Researchers measured Cs3MnF7 (P4/mbm, Z = 2, diffraction) and found that its cell volume V is 436.6 Å³, or 19.84 Å³ per atom. When Ca5P3O12F (P63/m, 42 atoms per cell, diffraction) is measured, the cell volume V is 527.1 Å³, or 12.55 Å³ per atom. When CuH4C6N2Cl2 (P21/c, Z = 4, 298 K, diffraction) is measured, the cell volume V is 820.2 Å³, or 13.67 Å³ per atom. When CuAlO2 (delafossite, R-3m, hexagonal axes, 12 atoms per cell) is measured, the cell volume V is 120.1 Å³, or 10.01 Å³ per atom.